Formula  Symmetry  System  Theory  Remark  Result  observed
TiTaPt$_6$  P4/mmm, no. 123  -  r2SCAN  -  states at the Fermi level per eV per atom of its element (Ti 3d) 2.38; states at the Fermi level per eV per atom of its element (Ta 5d) 1.38; states at the Fermi level per eV per atom of its element (Pt 5d) 0.28  -
largely disordered Pd$_3$La/amorphous ZrO$_2$, interfacial oxygen 2 nm⁻²  -  -  r2SCAN  a learned potential made the glass  work function of the parted electrode 3.249 eV; unrelaxed work of separation 3.408 J/m²  -
ScSbSe3  R3m  N on Se's site, site 3a at 0 0 0.38  HSE06  -  transition level above valence band (0/-1) 0.01 eV; transition level below conduction band (0/-1) 1.23 eV  -
C6H8O6  P21  -  r²SCAN+rVV10  -  volume 7.8 Å³/atom  volume = 8.22 Å³/atom (150 K, diffraction)
BaAgTe$_2$  P4/nmm, no. 129  -  r2SCAN  -  shear modulus 13 GPa; Young's modulus 35 GPa  -
Fe$_2$Pd  Fd-3m, no. 227  -  r2SCAN  -  plasma frequency 5.80 eV; rms Fermi velocity 5.91 ×10⁵ m/s; resistivity times mean free path 10.1 ×10⁻¹⁶ Ω m²; spin polarisation of current 49 %  -
Y$_2$PtAg  Fm-3m, no. 225  -  r2SCAN  -  volume 22.2 Å³/atom  -
CuCr2Se4  Fd-3m  neutral Cu vacancy, Cu-rich  r2SCAN  -  formation energy 1.15 eV  -
RbRhS$_2$  R-3m, no. 166  -  r2SCAN  -  electron density of states mass 1.6 m_e; effective density of conduction states at 300 K 5e+19 per cm³; distance to the next conduction band 0.83 eV; hole mass 1.3 m_e; hole density of states mass 4.9 m_e; effective density of valence states at 300 K 2.8e+20 per cm³  -
Nb$_5$Pd$_4$As$_4$  I4/m, no. 87  -  PBEsol  -  phonon energy below which half of the resistivity at 77 K lies 12 meV  -
MoWO$_5$  C2/c, no. 15  -  r2SCAN  -  density 7.067 g/cm³; mean distance to the nearest neighbour 1.897 Å; lattice constant a 8.447 Å; lattice constant b 6.062 Å; lattice constant c 7.379 Å; β of the conventional cell 116.5 °  -
ludwigite-type Ni$_2$GaO$_2$(BO$_3$)  -  -  r²SCAN+U  -  calculated least direct gap 3.62 eV  -
GaNF  C2/m, no. 12  -  LDA  -  volume 16.2 Å³/atom  -
CeRhCd$_2$  Cmcm, no. 63  -  r2SCAN  -  density 8.76 g/cm³; energy above competing phases -50 meV/atom; cohesive energy 3.44 eV/atom; states at Fermi level 1.23 per eV per atom  -
Y3Rh4As4  Immm  -  r2SCAN  -  mean interband ε2 from 800 to 2500 nm 24  -
AsTeSe  C2/m, no. 12  -  HSE06+SOC  -  undoped Seebeck coefficient (third, 600 K) -104 μV/K; undoped Seebeck coefficient (third, 900 K) -187 μV/K  -
RbScO$_2$  P6$_3$/mmc, no. 194  [1-100] axis strained uniaxially by +2%  HSE06  -  lowest optical phonon at the zone centre (negative if imaginary) 67.08 cm⁻¹  -
Tb$_2$RuGe$_2$  C2/m, no. 12  -  r2SCAN  -  absorption of a small sphere in water (400 to 700 nm) 14 μm²/μm³; absorption of a small sphere in water (700 to 1350 nm) 5.6 μm²/μm³  -
Ca$_4$RhAu  C2/c, no. 15  -  r2SCAN  -  bulk modulus 35 GPa  -
HI$_2$  C2/m, no. 12  -  r²SCAN+rVV10  -  reflectance (450 nm) 16 %; reflectance (550 nm) 12 %; reflectance (633 nm) 28 %; reflectance (650 nm) 30 %  -
triclinic RuP$_4$  -  r2SCAN-optimized structure  PBE0  -  calculated least direct gap 2.80 eV  band gap = 0.64 eV (h, triclinic, powder, 400 to 550 K, thermal gap, twice the resistivity activation energy, resistivity vs temperature)
SrPt$_4$Ga$_6$  P-6m2, no. 187  -  r2SCAN  -  width of hyperbolic range 0.00 eV; mean interband ε2 from 800 to 2500 nm 54  -
NaSnF2I  P21/m  -  HSE06  -  formation energy -1.99 eV/atom  -
Ca$_3$LaTl$_4$  R-3m, no. 166  -  r2SCAN  -  mean Bader basin volume (Ca) 15.8 Å³; mean Bader basin volume (La) 26.0 Å³; mean Bader basin volume (Tl) 40.8 Å³  -
amorphous Ge39Si24Te37  -  -  r²SCAN+rVV10  a learned potential made the glass  density 4.850 g/cm³; Young's modulus 41.601 GPa; mean coordination 3.257; mean bond length 2.540 Å; formation energy 0.103 eV/atom  -
CaRuGe$_2$  P2$_1$/m, no. 11  -  r2SCAN  -  electrons per atom (filled shells, Ru 4d) 7.6; band centre from the Fermi level (filled shells, Ru 4d) -2.40 eV; electrons per atom (filled shells, Ge 4s) 1.4; band centre from the Fermi level (filled shells, Ge 4s) -9.02 eV; electrons per atom (filled shells, Ge 4p) 3.0; band centre from the Fermi level (filled shells, Ge 4p) -3.24 eV  -
SrLaZnRuO$_6$  Pc, no. 7  -  HSE06  -  calculated least direct gap 2.80 eV; density 6.58 g/cm³; energy above competing phases -5 meV/atom  -
C12H16N2O4Se  C2  -  r²SCAN+rVV10  -  electron density of states mass 2.1 m_e; effective density of conduction states at 300 K 7.8e+19 per cm³; distance to the next conduction band 0.15 eV; hole mass 4.4 m_e; hole density of states mass 4.8 m_e; effective density of valence states at 300 K 2.7e+20 per cm³  -
TlH$_2$PO$_3$Se  Cm, no. 8  -  r2SCAN  -  energy above hull 12 meV/atom; cohesive energy 3.97 eV/atom; density 4.79 g/cm³; formation energy with spin-orbit coupling -1.297 eV/atom  -
tilasite (CaMg(AsO$_4$)F)  -  (110) surface plane, O-terminated, with CaAsO beneath, from the bulk band edges  HSE06  -  surface electron affinity 2.33 eV  -
BaMgSi  P4/nmm, no. 129  mobile electrons  r²SCAN+SOC  The undoped crystal's own electrons and holes change the coefficient by 10 μV/K or more up to 10²⁰ per cm³ at 300 K, up to 10²⁰ at 600 K and up to 10²⁰ at 900 K, and the second set's often at heavier doping and lower temperature too. Those values, of which some even have their sign reversed, hang on the overlap, and on giving electrons and holes the same relaxation time. r2SCAN can close a real gap. HSE06 gives these bands no gap  Seebeck coefficient at 300 K (doping 1e+18 per cm³) 11 μV/K; Seebeck coefficient at 300 K (doping 1e+19 per cm³) 11 μV/K; Seebeck coefficient at 300 K (doping 1e+20 per cm³) 8 μV/K; Seebeck coefficient at 300 K (doping 1e+21 per cm³) -16 μV/K  -
CsCu$_2$BrCl$_2$  P2$_1$/m, no. 11  -  r²SCAN+rVV10  -  electron density of states mass 0.42 m_e; effective density of conduction states at 300 K 6.8e+18 per cm³; distance to the next conduction band 1.60 eV; hole mass 6.9 m_e; hole density of states mass 5.5 m_e; effective density of valence states at 300 K 3.2e+20 per cm³  -